Within DFT-HSE06, rhombohedral NaPt<sub>2</sub>Se<sub>3</sub> (R-3m, #166) is found to have an a of 7.386 Å, a c of 17.82 Å, a volumetric mass density of 7.692 g/cm^3 and an average distance from each atom to its closest neighbor of 2.568 Å.
Within DFT-r2SCAN, carbon-site boron in hexagonal AlCTaTi (P-6m2, #187) (1 out of 8) is found to have an a of 3.069 Å, a c of 13.85 Å, a mean dopant–neighbour distance over the 6 closest atoms of 2.173 Å and a relative change in volume per atom of 0.809 %.
Within DFT-r2SCAN, tetragonal Cu<sub>2</sub>IrNi (P4mm, #99) is found to have an a of 2.620 Å, a c of 7.006 Å, a volumetric mass density of 13.05 g/cm^3 and an average distance from each atom to its closest neighbor of 2.513 Å.
Indium-site lithium (site 2 of 2) in gamma-indium monoselenide (R3m, #160) (1 out of 14) was studied in rVV10, where its a equals 4.150 Å, its c equals 24.50 Å, its mean dopant–neighbour distance over the 4 closest atoms equals 2.604 Å and its relative change in volume per atom equals -0.983 %.
Within rVV10, monoclinic iodyl fluoride (Cc, #9) ((010) in-plane biaxial strain of +1%) is found to have an a of 8.564 Å, a b lattice parameter of 5.451 Å, a c of 5.869 Å, a volumetric mass density of 4.589 g/cm^3, an average distance from each atom to its closest neighbor of 1.885 Å and a d<sub>min</sub>(O–first shell) of 1.790 Å.
rhombohedral Ag<sub>2</sub>As<sub>2</sub>CaLi<sub>2</sub> (R-3m, #166) (-0.75% [0001] uniaxial strain) was studied in DFT-r2SCAN, where its a equals 4.449 Å, its c equals 22.89 Å, its volumetric mass density equals 5.326 g/cm^3, its average distance from each atom to its closest neighbor equals 2.683 Å, its d<sub>min</sub>(Ag–first shell) equals 2.602 Å and its d<sub>max</sub> from Ag to its first coordination shell equals 2.735 Å.
2H-molybdenum diselenide was studied in rVV10, where its a equals 3.361 Å and its c equals 13.146 Å. In experiments on it, a = 3.288 Å (2H).
Aluminum-site zinc in monoclinic AlAs<sub>6</sub>In<sub>5</sub> (C2, #5) (1 out of 4) was studied in DFT-r2SCAN, where its a equals 6.036 Å, its b lattice parameter equals 18.07 Å, its c equals 6.028 Å, its mean dopant–neighbour distance over the 4 closest atoms equals 2.474 Å and its relative change in volume per atom equals -0.095 %.
Within DFT-r2SCAN, tetragonal PTa<sub>2</sub> (I4/mcm, #140) is found to have an a of 5.965 Å, a c of 5.226 Å, a volumetric mass density of 14.04 g/cm^3, an average distance from each atom to its closest neighbor of 2.578 Å and an average nearest-neighbor distance around P (CN = 10) of 2.585 Å.
Within DFT-r2SCAN, orthorhombic BaBi<sub>2</sub>CaZn (Cmc2<sub>1</sub>, #36) is found to have an a of 4.771 Å, a b lattice parameter of 18.60 Å, a c of 7.519 Å, a volumetric mass density of 6.577 g/cm^3 and an average distance from each atom to its closest neighbor of 3.064 Å.
Within DFT-r2SCAN, hexagonal Ga<sub>3</sub>IrY<sub>2</sub> (P6<sub>3</sub>/mmc, #194) is found to have an a of 5.476 Å, a c of 8.584 Å, a volumetric mass density of 8.630 g/cm^3, an average distance from each atom to its closest neighbor of 2.780 Å and a closest atom–atom distance of 2.657 Å.
cubic AlNi<sub>2</sub>Ti (Fm-3m, #225) was studied in revPBE+D3, where its a equals 5.788 Å. When AlNi2Ti (Fm-3m) is measured, a = 5.87 Å (Cu2AlMn type (L21)).
Within r2SCAN+D3(BJ), C10H10Cl4N2Pt (C2/m) is found to have an a of 10.18 Å, a b lattice parameter of 11.69 Å, a c of 6.707 Å, a volumetric mass density of 2.664 g/cm^3, an average distance from each atom to its closest neighbor of 1.323 Å and an interaxial angle β in the conventional cell of 129.4 degrees. Measurements on it find b = 11.695 Å (single crystal, 173 K, single-crystal X-ray diffraction, on the paper's own axes).
Aluminum-site mercury in A15 AlV<sub>3</sub> (1 out of 8) was studied in DFT-r2SCAN, where its a equals 4.799 Å, its mean dopant–neighbour distance over the 12 closest atoms equals 2.751 Å and its relative change in volume per atom equals 0.796 %.
Within DFT-r2SCAN, tetragonal Ge<sub>4</sub>TaZr<sub>5</sub> (P4/m, #83) is found to have an a of 7.083 Å, a c of 3.773 Å, a volumetric mass density of 8.136 g/cm^3, an average distance from each atom to its closest neighbor of 2.688 Å, a d<sub>min</sub>(Zr–first shell) of 2.739 Å and a d<sub>max</sub> from Zr to its first coordination shell of 2.899 Å.
Antimony-site silver (3-fold site) in rhombohedral Sb<sub>4</sub>Te<sub>3</sub> (R-3m, #166) (1 out of 16) was studied in DFT-PBEsol, where its a equals 4.265 Å, its c equals 40.06 Å, its mean dopant–neighbour distance over the 3 closest atoms equals 2.849 Å and its relative change in volume per atom equals -2.894 %.
MgGeAs2 (I-42d) (at 1 GPa) was studied in DFT-HSE06, where its a equals 5.928 Å, its c equals 11.03 Å, its volumetric mass density equals 4.229 g/cm^3, its average distance from each atom to its closest neighbor equals 2.468 Å, its d<sub>min</sub>(As–first shell) equals 2.424 Å and its d<sub>max</sub> from As to its first coordination shell equals 2.599 Å.
Within DFT-HSE06, GaAlSe3 (Cc) is found to have an a of 11.87 Å, a b lattice parameter of 6.803 Å, a c of 7.390 Å, a volumetric mass density of 4.331 g/cm^3, an average distance from each atom to its closest neighbor of 2.370 Å and an interaxial angle β in the conventional cell of 121.0 degrees.
Within DFT-r2SCAN, Cu substituting for Zn in NaZnSeH (R-3m) (1 in 8) is found to have an a of 3.981 Å, a c of 31.61 Å, an average nearest-neighbor distance at the doped site of 1.532 Å and a relative change in volume per atom of -0.999 %.
Within DFT-PBEsol, cubic Fe<sub>4</sub>MgTi (F-43m, #216) (-0.5% [111] uniaxial strain) (remark: doubtful) is found to have an a of 6.667 Å, a volumetric mass density of 6.625 g/cm^3, an average distance from each atom to its closest neighbor of 2.483 Å, a d<sub>min</sub>(Mg–first shell) of 2.756 Å, a d<sub>max</sub> from Mg to its first coordination shell of 2.890 Å and an average transverse strain of 0.117 %.
monoclinic Ge<sub>2</sub>SeTe (Pm, #6) was studied in r2SCAN+rVV10, where its a equals 6.736 Å, its b lattice parameter equals 3.950 Å, its c equals 8.361 Å, its volumetric mass density equals 5.429 g/cm^3, its average distance from each atom to its closest neighbor equals 2.624 Å and its interaxial angle β in the conventional cell equals 104.7 degrees.
orthorhombic InLa (Imma, #74) was studied in DFT-r2SCAN, where its a equals 4.312 Å, its b lattice parameter equals 5.121 Å, its c equals 10.99 Å, its volumetric mass density equals 6.941 g/cm^3 and its average distance from each atom to its closest neighbor equals 3.168 Å.
Within DFT-r2SCAN, Ti2FeCoNi2GaAl (Pmm2) is found to have an a of 4.129 Å, a b lattice parameter of 4.133 Å, a c of 5.849 Å, a volumetric mass density of 7.063 g/cm^3 and an average distance from each atom to its closest neighbor of 2.522 Å.
cubic FeV<sub>3</sub> (Pm-3n, #223) was studied in DFT-r2SCAN, where its a equals 4.615 Å, its volumetric mass density equals 7.052 g/cm^3, its average distance from each atom to its closest neighbor equals 2.375 Å, its d<sub>min</sub>(V–first shell) equals 2.307 Å and its d<sub>max</sub> from V to its first coordination shell equals 2.826 Å.
Within DFT-r2SCAN, Ga substituting for Ir in IrAl3 (P63/mmc) (12.5% Ga) is found to have an a of 4.291 Å, a c of 7.746 Å, a mean dopant–neighbour distance over the 11 closest atoms of 2.701 Å and a relative change in volume per atom of 1.009 %.
hexagonal BaFe<sub>4</sub>O<sub>7</sub> (P6<sub>3</sub>/m, #176) was studied in DFT-HSE06 (remark: not the ground state), where its a equals 5.190 Å, its c equals 13.83 Å, its volumetric mass density equals 4.865 g/cm^3, its average distance from each atom to its closest neighbor equals 1.981 Å, its d<sub>min</sub>(Fe–first shell) equals 1.870 Å and its d<sub>max</sub> from Fe to its first coordination shell equals 2.069 Å. As measured, it has a = 5.16, c = 13.811 Å (diffraction).
SrTaH7 (P21/m) (at 9 GPa) was studied in DFT-HSE06, where its a equals 3.617 Å, its b lattice parameter equals 6.505 Å, its c equals 6.595 Å, its volumetric mass density equals 5.922 g/cm^3, its average distance from each atom to its closest neighbor equals 1.839 Å and its d<sub>min</sub>(Ta–first shell) equals 1.740 Å.
F substituting for O (1-fold site) in SrCaS2O8 (P-3m1) (1 in 24) was studied in DFT-r2SCAN, where its a equals 5.275 Å, its c equals 7.423 Å, its average nearest-neighbor distance at the doped site equals 2.264 Å and its relative change in volume per atom equals 0.581 %.
cubic mercury indium sulfide (Fd-3m, #227) was studied in r2SCAN+rVV10, where its a equals 10.894 Å. When it is measured, a = 10.812 Å (spinel).
tetragonal Ca<sub>2</sub>LaY (P4mm, #99) was studied in DFT-r2SCAN, where its a equals 3.830 Å, its c equals 10.67 Å, its volumetric mass density equals 3.268 g/cm^3 and its average distance from each atom to its closest neighbor equals 3.687 Å.
hexagonal FTeY (P6<sub>3</sub>/mmc, #194) (+2.4% [11-20] uniaxial strain) was studied in DFT-HSE06, where its a equals 4.147 Å, its c equals 19.58 Å, its volumetric mass density equals 5.274 g/cm^3, its average distance from each atom to its closest neighbor equals 2.682 Å, its d<sub>min</sub>(Y–first shell) equals 2.349 Å and its d<sub>max</sub> from Y to its first coordination shell equals 3.024 Å.
Within DFT-HSE06, Ca4Bi6O13 (Amm2) (at 10 GPa) is found to have an a of 7.050 Å, a b lattice parameter of 16.58 Å, a c of 5.728 Å, a volumetric mass density of 8.049 g/cm^3, an average distance from each atom to its closest neighbor of 2.114 Å and a d<sub>min</sub>(O–first shell) of 2.010 Å. Measurements on Ca4Bi6O13 (Amm2) find a = 7.231 Å (powder X-ray diffraction, on the paper's own axes).